HSE06+D3(BJ) predicts that SSe₇TiZr₃ (space group P3m1) has a volume of 22.7 Å^3/atom.
r2SCAN predicts that Au₅CuZn₆ (space group Immm) has a formation enthalpy of -0.19 eV per atom.
r²SCAN shifted to the HSE06 gap with spin–orbit coupling gives BiInS2 (space group P3m1) a computed absorption onset relative to the band gap of 0.00 eV, an absorption threshold for vertical transitions at α = 10 μm⁻¹ of 1.64 eV, a direct-transition absorption coefficient α(589 nm) of 29 per μm and a maximum theoretical PV efficiency for a 0.5-micrometer-thick absorber (direct absorption only) of 31.5 %.
r2SCAN gives CY₄ (space group P3̄m1) an electric field gradient Vzz at C of 0.51 ×10²¹ V/m² and a η of the EFG at C of 0.00.
r2SCAN predicts that Au₄Pd₃Pt₂ (space group C2/m) has a product of resistivity and electron mean free path along the least favourable axis of 12.9 ×10⁻¹⁶ Ω m².
r2SCAN predicts that Rb₂TeO₃ (rubidium tellurite) (space group P3̄) has a volume of 22.9 Å^3/atom. As measured, Rb2TeO3 (C2/m) has a volume of 22.73 Å³/atom (diffraction).
r2SCAN predicts that a (0001)-oriented hexagonal Ba₃Ir₂O₉Y surface (terminated by BaO₃ over Ir) has a work function Φ of 4.21 eV.
r2SCAN predicts that Cu₃GaTi (space group Cmcm) has a ratio of absorption cross-section to particle volume for a small sphere suspended in water at wavelengths of 400 to 700 nm of 13 μm²/μm³ and a ratio of absorption cross-section to particle volume for a small sphere suspended in water at wavelengths of 700 to 1350 nm of 5.8 μm²/μm³.
r2SCAN predicts that GeI₂ (germanium diiodide) (space group P6₃mc) (remark: signs depend on the cell's orientation) has a second harmonic generation (SHG) coefficient d33 of -4.81 pm/V and a second harmonic generation (SHG) coefficient d31 of -2.05 pm/V.
HSE06 gives MgScPtCu (space group F-43m) a computed E_gap of 0.00 eV.
r2SCAN gives Ag₂BeSeSnTe₃ (space group P1) a reciprocal of the direction-averaged inverse hole effective mass of 0.238 m_0, a highest Gamma-point phonon wavenumber of the calculated cell of 452.5 cm⁻¹ and a formation energy referenced to the I4̄ phases of BeAg₂SnSe₄ and BeAg₂SnTe₄ of 7.373 meV atom⁻¹.
r²SCAN+rVV10 shifted to the HSE06 gap predicts that C₂₆H₄₂Si₂ (space group P1̄) has a n∞ of 1.88, a high-frequency dielectric constant ε∞ of 3.53, a refractive index at 589 nm of 2.06, a Δn (long-wavelength limit) of 0.808, a Δn(589 nm) of 1.172 and an absorption threshold for vertical transitions at α = 1 μm⁻¹ of 3.30 eV.